* AgBiOS [P4/nmm]: r2SCAN elastic constant (C11) 151 GPa, elastic constant (C12) 79.2 GPa, elastic constant (C13) 56.8 GPa, elastic constant (C33) 109 GPa, elastic constant (C44) 22.5 GPa, elastic constant (C66) 58.0 GPa
* cuprostibite (dicopper antimonide): MS2 volume 16 Å³/atom; vs lab value: volume = 16.28 Å³/atom (diffraction)
* orthorhombic AgCoPtO4 (silver cobalt platinum oxide) [Imma]: r2SCAN+U volume 11 Å³/atom
* hexagonal PrAuGe (praseodymium gold germanide) [P63mc], mobile electrons: r2SCAN + spin-orbit coupling (remark: The undoped crystal's own electrons and holes change the coefficient by 10 μV/K or more up to 10²¹ per cm³ at 300 K, up to 10²¹ at 600 K and up to 10²¹ at 900 K, and the second set's often at heavier doping and lower temperature too. Those values hang on the overlap, and on giving electrons and holes the same relaxation time. r2SCAN can close a real gap. In the DFT code and without spin-orbit coupling, HSE06 gives these bands no gap) Seebeck coefficient at 300 K (doping 1e+18 per cm³) -7 μV/K, Seebeck coefficient at 300 K (doping 1e+19 per cm³) -7 μV/K, Seebeck coefficient at 300 K (doping 1e+20 per cm³) -7 μV/K, Seebeck coefficient at 300 K (doping 1e+21 per cm³) -10 μV/K
* cubic FeS2 (100)/tetragonal Si3Ge (110) [diamond structure (100)] interface: r2SCAN+rVV10 shortest distance across 2.13 Å, interface dipole 0.34 eV
* hexagonal Ta2V3Mn intermetallic [P63/mmc]: r2SCAN states at the Fermi level per eV per atom of its element (Ta 5d) 0.27, states at the Fermi level per eV per atom of its element (V 3d) 0.41, states at the Fermi level per eV per atom of its element (Mn 3d) 0.35
* monoclinic CaV2O2F8 [C2/m]: r2SCAN+rVV10 hole mass (at 13° from a) 1.9 m_e, hole mass (at 13° from the normal to the ab plane) 6.7 m_e
* CsCoCl3·2H2O [Pcca], (100) surface, ending in CsCl over H, from the bulk band edges: HSE06 surface ionization energy 6.6 eV
* orthorhombic U(PO4)F2 [Pmmn]: r2SCAN+rVV10 distance to the next valence band of its spin 0.00 eV
* MnNb4Te8 [P63/mmc]: r2SCAN+rVV10 theoretical band gap with spin-orbit coupling 0.00 eV
* NiCu4In3 [P3m1]: MACE-MPA-0 (machine-learned potential) (remark: doubtful: it relaxed to a cell whose proportions differ from the given one's by over 8%) lowest optical phonon at the zone centre (negative if imaginary) 24.58 cm⁻¹
* cubic RbH (110)/ferroelectric orthorhombic HfO2 (110) interface: r2SCAN+rVV10 work of separation 1.32 J/m², shortest distance across 2.01 Å, interface dipole -1.59 eV
* orthorhombic IrGaAl intermetallic [Pnma]: r2SCAN mean interband ε2 from 800 to 2500 nm 6.8
* orthorhombic B3Al4As6Sb [Imm2]: HSE06 theoretical smallest direct gap 0.694 eV
* monoclinic Ag5SF5 [C2/m]: r2SCAN volume 16 Å³/atom
* (100) triclinic Pb7S5Se2 surface [P-1], 8.2 Å thick layer: SevenNet-l3i5 (machine-learned potential) surface energy 0.3 J/m2
* scheelite-type yttrium vanadate, Mn incorporated on the Y sublattice: r2SCAN with HSE06 band edges zero phonon line (electron capture at charge 0) 2.52 eV, relaxation energy (electron capture at charge 0) 1.14 eV, mean phonon energy (electron capture at charge 0) 55 meV, lower bound on the Huang Rhys factor (electron capture at charge 0) 20.9, classical barrier to nonradiative capture (electron capture at charge 0) 0.41 eV, emission peak if radiative (electron capture at charge 0) 1.38 eV
* hexagonal ordered BaAgAs0.5P0.5 [P-6m2]: r2SCAN+rVV10 rms displacement along one axis at 298 K (Ba) 0.097 Å, rms displacement along one axis at 298 K (Ag) 0.106 Å, rms displacement along one axis at 298 K (As) 0.101 Å, rms displacement along one axis at 298 K (P) 0.100 Å
* monoclinic titanic chloride (TiCl4) [P21/c]: r2SCAN+D3 energy of formation -1.9 eV/atom
* K2BiMoO4(PO4) [Ibca]: HSE06 electronic permittivity 2.96, refractive index 1.72, birefringence 0.036, reflectance below the gap 0.070, electronic polarisability 20.5 Å³ per formula unit
* rhombohedral In4Al3P7 (indium aluminum phosphide) [R3m], neutral vacant In site (Va(In)) (site 4 of 4), simulation box of 42 atoms: r2SCAN0 (remark: doubtful: a hybrid seldom loses a moment, so this one has probably kept a false state from its start) theoretical widest gap near the Fermi level 0.812 eV, theoretical gap between filled and empty levels 0.000 eV, net spin moment of the cell 0.000 μB, largest spin moment on one atom 0.509 μB
* tetragonal Ta3W4Cr intermetallic [P4/mmm]: r2SCAN states at Fermi level with spin-orbit coupling 0.45 per eV per atom, cohesive energy with spin-orbit coupling 7.06 eV/atom
* orthorhombic RbTlCl2F2 [Cmcm]: r2SCAN+rVV10 shifted to the HSE06 gap onset of direct absorption at 1 per μm 3.88 eV, theoretical onset above band gap 0.38 eV, onset of direct absorption at 10 per μm 4.74 eV, direct absorption at 589 nm 0.00 per μm, efficiency of an ideal solar cell 0.5 μm thick by direct absorption 0.2 %
* rhombohedral ordered NbGa0.5Al1.5 [R-3m], at 9 GPa: HSE06 lowest optical phonon at the zone centre (negative if imaginary) 109.4 cm⁻¹
* tetragonal Ba2SrAg3O6 (barium strontium silver oxide) [P4/mmm]: r2SCAN mean Bader charge (Ag) 0.78 e, mean Bader charge (Ba) 1.56 e, mean Bader charge (Sr) 1.60 e, mean Bader charge (O) -1.18 e
* cuprite dicopper oxide, copper divacancy (Va(Cu)–Va(Cu)): r2SCAN lowest energy found relative to the nearest pair (charge -2, 4.25 Å apart) -0.06 eV
* cubic ZnAl2O4 (111)/cubic MgAl2O4 (111) interface, coincidence cell 3: r2SCAN+rVV10 shortest distance across 1.90 Å
* CaAu4Sn5 [Immm]: r2SCAN nearest neighbours (Au–Sn) 2.69 Å, nearest neighbours (Ca–Au) 3.14 Å
* a-Al0.69Si0.23Ca0.08O1.575: r2SCAN+rVV10 (remark: a learned potential made the glass; this method failed its lab check; its conductivities tend to be low) Allen-Feldman thermal conductivity at 300 K 1.21 W/(m K), thermal diffusivity at 300 K 0.535 mm²/s
* monoclinic Cu2ZnSiSe3S [Cm]: r2SCAN elastic constant (C44) 44.2 GPa, elastic constant (C55) 45.9 GPa, elastic constant (C66) 21.0 GPa, elastic constant (C15) -0.5 GPa, elastic constant (C25) -0.4 GPa, elastic constant (C35) -0.7 GPa
* rhombohedral ordered Ta7Te3.5Se9.5 [R3]: r2SCAN+rVV10 volume 23 Å³/atom
* monoclinic BiMoS (bismuth molybdenum sulfide) [C2/m]: r2SCAN+rVV10 mean interband ε2 from 800 to 2500 nm 12